Crystal  Symmetry  Case  Method  Remark  Result  experimental value
zincblende BP  F-43m  (001)-plane biaxial strain: +3%  DFT (r2SCAN)  -  volume 12.2 Å³ per atom  unstrained BP (F-43m): volume = 11.77 Å³/atom (diffraction)
tetragonal BaS3  P-42_1m  -  DFT-LDA  -  hole effective mass (harmonic mean over directions) 0.727 m_0  -
rhombohedral ScRh3B2  R-3m  -  DFT (r2SCAN)  -  volume 12.3 Å³ per atom  -
monoclinic TiNbMo2  P2/m  -  DFT (PBEsol)  without LO-TO splitting  highest phonon wavenumber at q = 0 (without LO–TO splitting) 276 cm^-1  -